Laboratory data

compound & method & volume of the unit cell \\
\hline
NdFe4Cu3O12 (Im-3, Z = 2, 300 K, diffraction) & experiment & 396.7 Å³, or 9.92 Å³ per atom \\